crystal; symmetry; case; functional; result; measured
lithium calcium phosphide (LiCaP); Pnma, No. 62; gap: HSE06, wavelength: 589, thickness: 500; an independent-particle absorption spectrum (r2SCAN, shifted to HSE06's gap); "computed height of the onset of absorption above the band gap 0.51 eV; spread of the onset of absorption between polarisations 0.42 eV; absorption coefficient at 589 nm 0.02 per μm; limiting solar efficiency of a film 500 nm thick 11.4 %; refractive index at 589 nm 3.00; birefringence at 589 nm 0.034"; -
intermetallic Ca5Ag3; I4/mcm, No. 140; -; PBE; volume 30.0 Å³ per atom; volume = 30.32 Å³/atom (diffraction)
Ni2TiAl; Fm-3m; -; PBE; bulk modulus 165 GPa; -
CaB2O4; C2, No. 5; -; HSE06; computed least direct gap 8.21 eV; -
ordered Si0.5Ge0.5; Pmma, No. 51; (100) slab, hydrogen-terminated film, 9.8 Å thick; HSEsol; computed smallest direct gap 1.681 eV; -
intermetallic CoNiBe2; P4/mmm, No. 123; -; r²SCAN; volume 8.5 Å³ per atom; -
strontium indium tantalum oxide (SrIn2Ta2O7); I4/mmm, No. 139; -; r2SCAN+rVV10; net magnetic moment 0.00 μB per atom; -
niobium chromium silicide (NbCrSi); P-62m, No. 189; -; r²SCAN; "largest atomic moment 2.36 μB; magnetisation 0.58 T; size of the spin polarisation at Fermi level 29 %; lead of parallel spins over the best other order 46 meV per magnetic atom"; -